First-principles data

At the MACE-MPA-0 (machine-learned potential) level, FeS in P63/mmc shows a mean atomic volume of 12 Å³ per atom. In experiments on FeS (P-62c), the volume is 15.10 Å³/atom (diffraction). According to DFT-HSE06, an Al–S defect pair (Al_Si–S_O) in α-quartz SiO₂ in P3₂21, #154 (remark: Al_Si–S_O(+3) may not be converged) has a net spin moment at charge +3 of 0 μB. At the Boltzmann equation in r2SCAN, with Mg's mass set to 195.1 level, monoclinic MgPtAu₂O₄ in P2/m, #10 (temperature: 300, grain: 20, mass of: Mg, mass: 195.1) shows an average lattice thermal conductivity at 300 K for a grain size of 20 nm (BTE, r2SCAN, atomic mass of one element modified) of 5.21 W/(m·K). According to DFT-r2SCAN, trigonal Y₂PdPt₃Al₂ in P3m1, #156 has a distance between the nearest platinum and aluminum atoms of 2.57 Å, a distance between the nearest palladium and aluminum atoms of 2.63 Å and a distance between the nearest yttrium and platinum atoms of 2.92 Å. According to r2SCAN with spin–orbit coupling, electrons in the conduction band of monoclinic IrBiP in P2₁/c, #14 (remark: The undoped crystal's own electrons and holes change the coefficient by 10 μV/K or more up to 10¹⁸ per cm³ at 300 K, up to 10¹⁹ at 600 K and up to 10²⁰ at 900 K, and the second set's often at heavier doping and lower temperature too. Those values, of which some even have their sign reversed, hang on the gap, and on giving electrons and holes the same relaxation time. r2SCAN usually makes a gap too narrow. HSE06 gives these bands a gap of 0.44 eV) has a Seebeck coefficient at 600 K and a carrier concentration of 1e+18 cm⁻³ of 3 uV/K, a Seebeck coefficient at 600 K and a carrier concentration of 1e+19 cm⁻³ of -139 uV/K, a Seebeck coefficient at 600 K and a carrier concentration of 1e+20 cm⁻³ of -187 uV/K and a Seebeck coefficient at 600 K and a carrier concentration of 1e+21 cm⁻³ of -72 uV/K. At the HSE06+D3 level, rhombohedral ordered InTe₀.₅Se₀.₂₅S₀.₂₅ in R3m, #160 shows a calculated band gap Eg of 1.0 eV. At the SevenNet-0 (machine-learned potential) level, hexagonal Mn₂RhN in P-6m2, #187 shows an elastic stiffness c44 of 50.71 GPa, a VRH Poisson's ratio of 0.414, a longitudinal acoustic velocity (polycrystalline average) of 6.685 km/s, a S-wave velocity of the polycrystalline material of 2.558 km/s and a Debye temperature from elastic constants of 388.9 K. At the r2SCAN with spin–orbit coupling level, triclinic C₆H₁₆N₆NiS₂ in P-1, #2 shows a valence-band spin splitting Δv of 0.00 meV, a linear spin-splitting coefficient for holes of 0.00 eV Å, a conduction-band spin splitting of 0.00 meV and a conduction-band spin-splitting constant α of 0.00 eV Å. According to DFT-HSE06, monoclinic GdBi₈Ge₇SbTe₁₉ in Cm, #8 has a calculated band gap Eg of 1.1 eV. At the DFT-HSE06 level, a (110)-oriented orthorhombic La₃NbO₇ surface in C222₁, #20 (outermost layer O, subsurface 2 O, from the bulk band edges) shows a surface ionisation energy of 6.5 eV. According to HSE06 with spin–orbit coupling, electrons in the conduction band of orthorhombic BeSiAsP in I2₁2₁2₁, #24 has a Seebeck coefficient at 300 K and a carrier concentration of 1e+18 cm⁻³ of -366 uV/K, a Seebeck coefficient at 300 K and a carrier concentration of 1e+19 cm⁻³ of -182 uV/K and a Seebeck coefficient at 300 K and a carrier concentration of 1e+20 cm⁻³ of -71 uV/K. At the DFT-r2SCAN level, tetragonal Ti₄MnRu₃ in P4/mmm, #123 (no spin) shows a mean atomic volume of 14 Å³ per atom. According to r2SCAN+U, tetragonal FeNbO₄ in P-42₁m, #113 has a shear modulus G of 99 GPa and a Young's modulus E of 258 GPa. According to DFT-PBEsol, a neutral Mn-on-In antisite in MnRh2In in P4/mmm (under -1% of biaxial strain in the (001) plane, 32-atom cell) has a density of electronic states g(E) within roughly 0.4 eV on either side of the Fermi level of 0.662 states/eV per atom, a degree of spin polarisation around EF of 65.21 %, a M_tot per cell of 37.79 μB and a largest local spin magnetic moment μ_spin of 3.795 μB. At the r2SCAN+rVV10 level, monoclinic Ba₄TeAt₄ in C2/m, #12 shows a distance between the nearest barium and tellurium atoms of 3.36 Å and a distance between the nearest barium and astatine atoms of 3.56 Å. According to DFT-HSE06, Te substituting for I in NaH4O2I in P-1 (1 in 6) has a substitution energy of 2.4 eV. At the r2SCAN+U+rVV10 level, CoSnF6·6H2O in P-1 shows an energy above the hull (EAH) of 0.0 meV per atom, a ρ_calc of 2.47 g/cm³ and a spin-orbit-corrected formation energy per atom of -1.569 eV atom⁻¹. At the r2SCAN+rVV10 level, monoclinic Y₅ScSb₆ in C2/m, #12 shows a 11 component of the elastic stiffness tensor in Voigt notation of 117 GPa, a 12 component of the elastic stiffness tensor in Voigt notation of 33.7 GPa, a 13 component of the elastic stiffness tensor in Voigt notation of 47.4 GPa, a 22 component of the elastic stiffness tensor in Voigt notation of 118 GPa, a 23 component of the elastic stiffness tensor in Voigt notation of 47.6 GPa and a 33 component of the elastic stiffness tensor in Voigt notation of 104 GPa. At the DFT-HSE06 level, rhombohedral CoZnSn₂O₆ in R3, #146 shows a unit-cell parameter a of 5.292 Å, a cell parameter along the c axis of 14.10 Å, a ρ_calc of 6.668 g/cm³ and an average nearest-neighbor distance of 2.034 Å. At the r2SCAN+rVV10 level, monoclinic MnCl₆F₂ in C2/m, #12 shows an electric field gradient Vzz at Mn of -1.78 ×10²¹ V/m², a quadrupole asymmetry parameter for manganese of 0.08, a magnitude of the Mn quadrupole coupling constant of 14.2 MHz, a highest nuclear quadrupole resonance frequency of manganese of 4.26 MHz, an electric field gradient Vzz at F of 10.9 ×10²¹ V/m² and a quadrupole asymmetry parameter for fluorine of 0.64. According to DFT-r2SCAN, monoclinic K₅Y₂Si₄O₁₃F in P2₁/m, #11 has an average K Bader charge of 0.86 e, an average Y Bader charge of 2.31 e, an average Si Bader charge of 3.31 e, an average O Bader charge of -1.64 e and an average F Bader charge of -0.86 e. According to r2SCAN+U, trigonal CoTiTeO₆ in P-31c, #163 (at 600 K) has a lattice thermal conductivity (kL) of 3.3 W/(m·K), a phonon thermal conductivity of the isotopically pure crystal of 3.3 W/(m·K), a lattice thermal conductivity κL for 100 nm grains of 2.7 W/(m·K), a lattice thermal diffusivity of 0.97 mm²/s, an isochoric heat capacity per unit volume of 3.40 MJ/(m³ K) and a heat-capacity-weighted anharmonic phonon linewidth as a percentage of frequency of 4.3. At the r2SCAN+rVV10 level, Ir(110) covered by Ti(10-11) shows a work of separation of 6.78 J/m^2, a shortest distance across the interface of 2.38 Å and a ΔΦ (Ti relative to Ir) of -1.03 eV. According to DFT-PBEsol, double perovskite Sr2AlTaO6 in Fm-3m (+3% biaxial strain in the (110) plane) has a static dielectric constant κ of 37. Experiment gives unstrained Sr2AlTaO6 (Fm-3m) a static permittivity of 12.